DFT results

According to PBEsol, wurtzite ZnS (biaxially strained by +2.25% in the (0001) plane) (remark: without LO-TO splitting) has a highest zone-center phonon frequency of 332 cm⁻¹. In the lab, unstrained ZnS (F-43m) shows a highest zone-centre phonon of 276.9 cm⁻¹ (inelastic neutron scattering at room temperature).

At the r2SCAN+U level, olivine-type LiCoPO4 shows a density of 3.77 g/cm³ and an energy above competing phases of -5 meV/atom.

According to r²SCAN, LiRuCuSi (No. 131) has a formation energy of -0.37 eV per atom.

According to rev-vdW-DF2, a sheet of Ge2SSe (P21/m) (4 layers) has a mean distance to the nearest neighbour of 2.487 Å, a height between the outermost atoms of 18.93 Å and a mean spacing of the layers of 5.411 Å.

According to r2SCAN+D3, beta-Be(OH)2 has a volume of 7.2 Å³ per atom. In the lab, it shows a volume of 7.38 Å³/atom (diffraction).

At the r²SCAN level, Mn3GeH (No. 221) shows a net magnetic moment of 0.00 μB per atom.

At the PBEsol level, CaIrSb (No. 216) shows a shear modulus of 32 GPa and a Young's modulus of 87 GPa.

According to r²SCAN, CsMn2Sb2 (No. 164) has a bulk modulus of 28 GPa.